Computed values

Calculations on triclinic K<sub>4</sub>MgW<sub>3</sub>O<sub>12</sub> (P-1) with r²SCAN yield an elastic constant (C44) of 19.3 GPa, an elastic constant (C55) of 12.8 GPa, an elastic constant (C66) of 14.3 GPa, an elastic constant (C14) of 6.1 GPa, an elastic constant (C15) of -3.4 GPa and an elastic constant (C16) of 4.2 GPa.
Calculations on orthorhombic Mn<sub>2</sub>TiTe<sub>4</sub> (Pnma) with r²SCAN yield a volume of 26 Å³ per atom.
Calculations on a V<sub>B</sub> center in rhombohedral boron subphosphide (R-3m) (18h site at (0.1, 0.9, 0.38), under the most favorable growth conditions for the defect) with r2SCAN with HSE06 band edges yield a formation energy with Fermi level in mid gap of 4.74 eV.
Calculations on tetragonal SrNiRhSn<sub>2</sub> (P4/nmm) with r²SCAN yield a volume of 21 Å³ per atom.
Calculations on La3IrAl3Sn2 (P-62m) with r²SCAN yield a states at Fermi level with spin-orbit coupling of 0.28 per eV per atom.
With r2SCAN+rVV10 shifted to the HSE06 gap, we obtain for Ca2GaSbSe5 (Cmc21) a refractive index at 589 nm (along a) of 3.64, a refractive index at 589 nm (along b) of 3.40 and a refractive index at 589 nm (along c) of 3.59.
With r²SCAN, we obtain for tetragonal La<sub>5</sub>Ni<sub>2</sub>Bi (I4/mcm) a net moment of 0.1 μB per atom.
With r²SCAN, we obtain for cubic ZrCu<sub>3</sub> (Fm-3m) a permittivity at 633 nm (ε1) of -2.5 and a permittivity at 633 nm (ε2) of 11.
With r²SCAN, we obtain for tetragonal La<sub>2</sub>MgIr<sub>3</sub>Ge<sub>4</sub> (P-4m2) an absorption of a small sphere in water (400 to 700 nm) of 21 μm²/μm³ and an absorption of a small sphere in water (700 to 1350 nm) of 6.6 μm²/μm³.
With r2SCAN with HSE06 band edges, we obtain for a Zn<sub>i</sub> center in monoclinic trizinc diarsenate (P2<sub>1</sub>/c) (Δμ at the growth limit of lowest defect ΔH<sub>f</sub>) a formation energy with Fermi level in mid gap of 1.05 eV.
With r2SCAN+rVV10, we obtain for Ta2Te2Se (C2/m) a volume of 25 Å³ per atom.
With r²SCAN, we obtain for MnGe2Te2F2 (P-4m2) an electrons per atom (filled shells, Te 5s) of 1.8, a band centre from the valence band top (filled shells, Te 5s) of -11.38 eV, an electrons per atom (filled shells, Te 5p) of 4.6, a band centre from the valence band top (filled shells, Te 5p) of -2.69 eV, an electrons per atom (filled shells, F 2p) of 5.5 and a band centre from the valence band top (filled shells, F 2p) of -5.96 eV.
With vdW-DF-cx, we obtain for orthorhombic Ba<sub>2</sub>HfOS<sub>3</sub> (Immm) (remark: without LO-TO splitting) a top optical phonon of 398 cm⁻¹.
Measurements on LaAlO3 (R-3c) find a band gap of 5.6 eV (single crystal, optical measurement). Calculations on cubic perovskite lanthanum aluminium oxide with GW (G0W0 from HSE06) yield a calculated band gap of 5.3 eV.
Calculations on Au2SbSe (R-3m) with r²SCAN yield a states at the Fermi level of 0.38 per eV per atom.
With r²SCAN, we obtain for tetragonal Sr<sub>2</sub>CuMnO<sub>3</sub>S (P4/nmm) a mean Bader basin volume (Sr) of 16.3 Å³, a mean Bader basin volume (Cu) of 12.4 Å³, a mean Bader basin volume (Mn) of 8.5 Å³, a mean Bader basin volume (O) of 13.6 Å³ and a mean Bader basin volume (S) of 23.0 Å³.
With HSE06+SOC, we obtain for positive charge carriers (holes) in monoclinic magnesium iodate (P2<sub>1</sub>) (remark: The holes are so heavy that they may hop rather than move in bands, which the calculation assumes) a Seebeck coefficient at 600 K (doping 1e+18 per cm³) of 813 μV/K, a Seebeck coefficient at 600 K (doping 1e+19 per cm³) of 614 μV/K, a Seebeck coefficient at 600 K (doping 1e+20 per cm³) of 416 μV/K and a Seebeck coefficient at 600 K (doping 1e+21 per cm³) of 222 μV/K.
Calculations on tetragonal Ca<sub>2</sub>NiPd<sub>3</sub>Sb<sub>4</sub> (P-4m2) with r²SCAN yield a unscreened plasma energy of free electrons of 4.09 eV, a least unscreened plasma energy over polarisations of 3.40 eV, a lowest plasmon of 13.71 eV, a plasmonic quality −ε1/ε2 at 633 nm of 0.57, a sunlight absorbed by an opaque piece of 40 % and a daylight through a 10 nm film of 50 %.
With r²SCAN, we obtain for orthorhombic Sr<sub>2</sub>As<sub>2</sub>S<sub>5</sub> (Pca2<sub>1</sub>) a nearest neighbours (As–S) of 2.20 Å and a nearest neighbours (Sr–S) of 3.03 Å.
Calculations on a (101)-oriented tetragonal Sc<sub>3</sub>CuO surface (P4/mbm) (top layer Sc, then ScCuO) with r²SCAN yield an outer atoms move out from slab middle (Sc) of 0.05 Å.
Calculations on K2NiMnS4 (Fddd) with r2SCAN+SOC yield an orbital moments (spins along b, Ni) of 0.071 μB.
With r²SCAN, we obtain for Dion–Jacobson perovskite RbSr<sub>2</sub>Nb<sub>3</sub>O<sub>10</sub> a density of 4.93 g/cm³, an energy above competing phases of -5 meV/atom and a cohesive energy of 6.31 eV/atom.
With BEEF-vdW, we obtain for monoclinic Cu<sub>2</sub>CdSiS<sub>2</sub>Te<sub>2</sub> (C2) ([001] axis strained uniaxially by -2%) a volume of 24 Å³ per atom.
Calculations on N on O's site in YScO3 (Ibca) (site 16f at 0.12 0.11 0.16) with r2SCAN with HSE06 band edges yield a transition level above valence band (+3/+2) of 1.14 eV, a transition level below conduction band (+3/+2) of 4.48 eV, a transition level above valence band (0/-1) of 2.42 eV and a transition level below conduction band (0/-1) of 3.20 eV.